DFT results

At the HSE06 level, C10H10N4NiS4 (space group C2/c) shows a calculated Eg^dir of 1.76 eV and a calculated Eg (with SOC) of 1.75 eV.
According to r²SCAN, La6ZnGa3 (space group P21/m) has a La–Ga nearest-neighbor distance of 3.07 angstrom, a distance between nearest lanthanum atoms of 3.07 angstrom and a La–Zn nearest-neighbor distance of 3.08 angstrom.
According to HSE06, the rubidium protactinium fluoride Rb3PaF8 (space group I4/mmm, No. 139) has a calculated Eg^dir of 6.79 eV, a calculated Eg (with SOC) of 6.60 eV and a calculated lowest direct bandgap including spin-orbit interaction of 6.60 eV.
According to HSE06, NiAs-type BaO (space group P6_3/mmc, No. 194) ([1-100] axis strained uniaxially by +1.2%) (remark: without LO-TO splitting) has a top zone-centre optical mode of 435 cm^-1. In the lab, unstrained BaO (Fm-3m) shows a highest zone-centre phonon of 146 cm⁻¹ (infrared TO mode).
According to r²SCAN+rVV10, In0.42Sn0.27Ge0.18Si0.13O1.79 glass (remark: a learned potential made the glass) has a specific heat capacity in the harmonic approximation at 500 K of 0.485 kJ/(kg K) and a specific heat capacity in the harmonic approximation at 600 K of 0.503 kJ/(kg K).
At the r²SCAN level, Ce3CBi (space group Pm-3m, No. 221) shows a mean atomic volume of 26.0 Å³ per atom.
According to HSE06, FeSnRuO6 (space group P42nm) has a calculated Eg^dir of 1.57 eV.
At the HSE06 level, intermetallic Sc2AuGa3 (space group P3m1, No. 156) shows a lowest optical phonon frequency at Γ (imaginary shown as negative) of 97.20 cm^-1.
At the r²SCAN level, Hf3GeSe7 (space group P-3, No. 147) shows a bulk modulus of 34 GPa.
According to r²SCAN, the zirconium iridium silicide Zr2Ir3Si (space group R-3m, No. 166) has a bulk modulus of 242 GPa.
At the r²SCAN level, the (10-10) surface of Ti3Fe2Ga3 (space group P-62m) (ending in TiGa over Ga) shows a workfunction of 4.04 eV.
According to r²SCAN, the ytterbium scandium oxide Yb3ScO6 (space group R-3, No. 148) has a n(O 2p) per atom summed over filled states of 4.9 and an occupied O 2p band center relative to the valence band maximum of -2.45 eV.
At the r²SCAN level, ordered Mg1.5Zn0.5Ag (space group Cmmm, No. 65) shows a bandwidth of hyperbolic dispersion of 0.00 eV and a mean interband ε″ (800–2500 nm) of 31.
At the r²SCAN+rVV10 level, a trigonal BaSb2O6(10-12)/monoclinic Y2MoO6(100) stack shows a work of separation of 1.51 J m-2, a d_min (film–substrate) of 1.98 angstrom and an interfacial dipole of 0.636 eV.
According to r²SCAN, the barium ruthenium iridium oxide Ba3Ru2IrO9 (space group R-3m, No. 166) has a principal component of the electric field gradient at the ruthenium site of 1.08 ×10²¹ V/m², a Ru quadrupolar asymmetry parameter ηQ of 0.00, a size of the Ru NMR quadrupolar coupling CQ of 12.0 MHz and a highest zero-field quadrupole resonance frequency of the Ru nuclei of 3.60 MHz.
At the r²SCAN level, the zinc gallium sulfide ZnGa2S4 (space group P-42m, No. 111) shows an rms atomic displacement of zinc per Cartesian direction at 298 K of 0.105 angstrom, an rms atomic displacement of gallium per Cartesian direction at 298 K of 0.095 angstrom and an rms atomic displacement of sulfur per Cartesian direction at 298 K of 0.096 angstrom.